Simulation summary

V3ZrB8 [#191] by DFT (PBEsol) => lowest optical phonon at the zone centre (negative if imaginary) 157.6 cm⁻¹, resistivity from phonons at 300 K (in the basal plane) 8.202 μΩ cm, resistivity from phonons at 300 K (along c) 18.64 μΩ cm, electron-phonon coupling constant λ 0.276, electrons' mean free path at 300 K 11.40 nm
(111) orthorhombic ZnAs surface by r2SCAN meta-GGA => surface energy 0.5 J/m2
AgTbLa2 [#139] by HSE03 => computed band gap 0.0 eV
BaLa2Cr2TiO9 [Cmmm] by r²SCAN+U => elastic constant (C44) 106 GPa, elastic constant (C55) 113 GPa, elastic constant (C66) 120 GPa
gamma-Mg2GeO4, +2% isotropic strain within the (001) plane by DFT (PBEsol) => lowest optical phonon at the zone centre (negative if imaginary) 181.3 cm⁻¹, mean electronic relative permittivity 3.480, long-wavelength refractive index (mean over directions) 1.866, birefringence (extraordinary less ordinary index) -0.019 [experimental value: unstrained Mg2GeO4 (Fd-3m): refractive index 1.769 (powder, at 589 nm, grain immersion in white light)]
Ni3Ta8C [#89] by r2SCAN meta-GGA => formation energy -0.2 eV/atom
CoIrZnGa [F-43m] by r2SCAN meta-GGA => reflectance (450 nm) 50 %, reflectance (550 nm) 60 %, reflectance (633 nm) 65 %, reflectance (650 nm) 65 %
Mo2BiLu3O12 [#13] by r²SCAN+U => formation energy -2.7 eV/atom
CuSc2Si [#11] by r2SCAN meta-GGA => elastic constant (C11) 182 GPa, elastic constant (C12) 56.9 GPa, elastic constant (C13) 61.2 GPa, elastic constant (C22) 187 GPa, elastic constant (C23) 74.1 GPa, elastic constant (C33) 129 GPa
LaAlGe2 [P-3m1] by HSE06 hybrid DFT => formation energy -0.6 eV/atom
ZrK2Ge2O7 [#15], vacancy on the oxygen sublattice (V_O), site 4e, (x, y, z) = (0, 0.14, 0.25), μ limit with the lowest defect E_form by r²SCAN with HSE06 band edges (remark: further charges may be stable) => formation energy with Fermi level in mid gap 0.52 eV
TiRbCsS3 [#12] by HSE06 hybrid DFT => computed least direct gap 2.55 eV, computed band gap with spin-orbit coupling 2.54 eV
VNbO5 [#14] by r2SCAN meta-GGA => distance to the next valence band 0.00 eV
Ga5Mn2Zr [#139] by r2SCAN meta-GGA => log moment slope with log volume 1.10, hydrostatic bulk modulus 97.7 GPa
Ga4GeSb2Se [#121] by r²SCAN+rVV10 and r²SCAN => largest longitudinal e 0.42 C/m², largest longitudinal d 4.7 pC/N, largest shear d 8.4 pC/N, size of hydrostatic d 0.0 pC/N, largest longitudinal g 30.6 mV m/N, largest thickness coupling k2 1.0 %
Cu2Tl3F7 [#139] by r²SCAN+U => energy above hull 18 meV/atom, density 7.69 g/cm³, formation energy with spin-orbit coupling -1.869 eV/atom
Mo5GeB2 [#140] by r2SCAN meta-GGA => unscreened plasma energy of free electrons 4.82 eV, lowest plasmon 23.53 eV, plasmonic quality −ε1/ε2 at 633 nm 0.41, sunlight absorbed by an opaque piece 34 %, daylight through a 10 nm film 28 %, width of hyperbolic range 0.00 eV
(10-11) MnYBa3S6 surface [#167], outermost layer S, subsurface Ba by r²SCAN+rVV10 => work function 4.2 eV
Rb2K2ZnCdPbSn [Cm], 1 + 1 superlattice by r2SCAN meta-GGA => volume 39 Å³/atom
InHoTl2I6 [#146] by r²SCAN+rVV10 shifted to the HSE06 gap => refractive index at long wavelengths 2.21, electronic permittivity 4.90, refractive index at 589 nm 2.36, birefringence at long wavelengths 0.074, birefringence at 589 nm 0.093, Abbe number 10
In2Se2S [#109] by r²SCAN+rVV10 and r²SCAN => largest shear thickness coupling k2 2.3 %, largest clamped film e31f 0.19 C/m², largest harvesting figure 0.5 GPa
HfTaN [P4/nmm], interstitial O by r2SCAN meta-GGA => binding energy of one added O atom 3.14 eV, volume that one added O atom takes up 3.6 Å³, change of the cell's net moment with one O atom added 0.00 μB
Na3SiH7 [#127] by PET-MAD-S 1.6 (machine-learned potential) => lowest optical phonon at the zone centre (negative if imaginary) -227.9 cm⁻¹
PdV2Ti [#40] by r2SCAN meta-GGA => elastic constant (C11) 303 GPa, elastic constant (C12) 91.3 GPa, elastic constant (C13) 87.6 GPa, elastic constant (C22) 234 GPa, elastic constant (C23) 104 GPa, elastic constant (C33) 231 GPa